tetragonal AgPbSeF in P4/nmm, -0.5% biaxial strain parallel to (001)
functional: DFT-r2SCAN
low-frequency dielectric constant: 99.0

cubic LiYPdSn in F-43m
functional: DFT-PBEsol
remark: doubtful
low-frequency dielectric constant: 26.5

monoclinic Ga4SiO8 in C2/m, +1.5% biaxial strain parallel to (001)
functional: DFT-PBEsol
low-frequency dielectric constant: 12.0

trigonal Bi2Se3 in P-3m1
functional: r²SCAN and r²SCAN+rVV10
low-frequency dielectric constant: 49.4
experiment: Bi2Se3 (rhombohedral tetradymite, R-3m): static permittivity = 113 (in the basal plane)

cubic CaAl2O4 in Fd-3m
functional: DFT-r2SCAN
low-frequency dielectric constant: 9.6

tetragonal Rb3PtH5 in P4/mbm
functional: DFT-r2SCAN
low-frequency dielectric constant: 8.8

CsBiS2 in R3m
functional: DFT-PBEsol
remark: doubtful
low-frequency dielectric constant: 35.2

rhombohedral LiAlSe2 in R-3m
functional: DFT-PBEsol
low-frequency dielectric constant: 18.9

trigonal CdSb2O6 in P-31m
functional: DFT-PBEsol
low-frequency dielectric constant: 10.8

orthorhombic SbAsSe3 in Pnma
functional: r²SCAN and r²SCAN+rVV10
low-frequency dielectric constant: 88.3

orthorhombic NiSeO4 in Cmcm
functional: r²SCAN+U and HSE06
low-frequency dielectric constant: 6.7

orthorhombic La4O4TeS in Cmmm, -0.8% biaxial strain parallel to (100)
functional: DFT-r2SCAN
low-frequency dielectric constant: 35.1

rhombohedral KMgN3O6 in R3
functional: DFT-PBEsol
low-frequency dielectric constant: 7.7

rhombohedral ordered Sr0.5Ca0.5S in R-3m
functional: DFT-PBEsol
low-frequency dielectric constant: 11.6

GeSiAs2 in Pm
functional: DFT-r2SCAN
low-frequency dielectric constant: 5.5

orthorhombic ordered Ba0.5Sr0.5Y2O4 in Pmc2_1
functional: DFT-HSE06
low-frequency dielectric constant: 19.4

tetragonal CaPb4Se5 in I4/m
functional: DFT-PBEsol
remark: doubtful
low-frequency dielectric constant: 68.8

triclinic TeS in P1
functional: DFT-r2SCAN
remark: doubtful: it relaxed to a cell whose proportions differ from the given one's by over 8%
low-frequency dielectric constant: 11.6

rock-salt SrTe
functional: r²SCANh
low-frequency dielectric constant: 10.2

monoclinic LiGdP4O12 in C2/c
functional: r²SCAN and HSE06
low-frequency dielectric constant: 6.2

orthorhombic BiScO3 in Pnma
functional: DFT-r2SCAN
low-frequency dielectric constant: 39.7

In2Te5 in C2/m
functional: r²SCAN and r²SCAN+rVV10
low-frequency dielectric constant: 54.8

monoclinic VBiO5 in C2/c, +1.5% biaxial strain parallel to (001)
functional: DFT-r2SCAN
remark: doubtful
low-frequency dielectric constant: 13.0

tetragonal SrAg2S2 in I4_1/amd
functional: DFT-r2SCAN
low-frequency dielectric constant: 12.1

KF in Fm-3m
functional: r²SCAN+rVV10
low-frequency dielectric constant: 5.2
experiment: static permittivity = 5.5 (table mostly at 300 K)

Sr2ZnO3 in Pnma, +2% biaxial strain in the (100) plane
functional: DFT-r2SCAN
low-frequency dielectric constant: 14.1

AgScSiSe4 in I-4
functional: DFT-r2SCAN
low-frequency dielectric constant: 9.2

Cu2SnF8 in C2/m
functional: r²SCAN and HSE06
low-frequency dielectric constant: 6.8

titanite-type CaSi2O5 in C2/c
functional: DFT-r2SCAN
low-frequency dielectric constant: 9.8

tetragonal Ga2S2Te in I4_1md, under uniaxial strain of -3% in the [100] direction
functional: DFT-r2SCAN
low-frequency dielectric constant: 8.5

monoclinic FeTiO3 in Cc
functional: r²SCAN+U and HSE06
low-frequency dielectric constant: 25.0

orthorhombic ordered BaSe0.75S0.25 in Pmmm
functional: r²SCAN and r²SCAN+rVV10
low-frequency dielectric constant: 12.3